Ge1 Sc2 Se1 Te3 (space group Imm2, #44), (010) facet, film 5.7 angstroms in thickness by PBEsol → surface electron affinity 4.12 eV
rocksalt AgCl (space group Fm-3m, #225), initial symmetry P21/m by PBEsol → ΔE_f -0.42 eV per atom; vs experimental value: formation enthalpy = -127 kJ/mol (298 K)
As1 Co1 F8 (space group P-1, #2) by r2SCAN+U → ΔE_f -2.16 eV per atom
InVO4-V by LAK → calculated minimum direct gap minus fundamental gap with the LAK functional 0.00 eV
H6 Mg2 Os1 (space group Fm-3m, #225) by an optimally tuned hybrid with spin-orbit coupling → calculated bandgap 4.88 eV
B1 Be2 Cl1 O3 (space group R-3c, #167) by r2SCAN → ρ 2.11 g cm⁻³, energy above the convex hull of competing phases -55 meV per atom, E_coh per atom 5.98 eV per atom
Bi1 I1 O2 Sr1 (space group Cmcm, #63) by r2SCAN → cell volume per atom 23.3 Å³/atom; vs experimental value: volume = 22.80 Å³/atom (diffraction)
F4 Ge3 O4 (space group P21/c, #14) by r2SCAN+rVV10 → elastic shear modulus 47 GPa, E 118 GPa